{"compound": "Li2Ti3O7", "space_group": "P21/m", "method": "r2SCAN meta-GGA", "G-modulus [GPa]": 58.1, "modulus of elasticity [GPa]": 147, "Poisson's ratio": 0.26, "crystallographic density Dx [g/cm^3]": 3.43, "bulk modulus [GPa]": 90.0, "elastic anisotropy index Aᵁ": 0.95}
{"compound": "monoclinic Au2Zn5", "space_group": "C2/c", "method": "r2SCAN meta-GGA", "G-modulus [GPa]": 17.1, "modulus of elasticity [GPa]": 48.7, "Poisson's ratio": 0.42, "crystallographic density Dx [g/cm^3]": 10.5, "bulk modulus [GPa]": 102, "elastic anisotropy index Aᵁ": 1.9}
{"compound": "B-V2O5", "method": "r2SCAN+rVV10", "G-modulus [GPa]": 71, "modulus of elasticity [GPa]": 182}
{"compound": "Mn2SiO4", "space_group": "Pnma", "method": "r2SCAN+U", "G-modulus [GPa]": 53, "modulus of elasticity [GPa]": 140, "measured": "shear modulus = 53.1 GPa (single crystal, 295 K, Brillouin spectroscopy)"}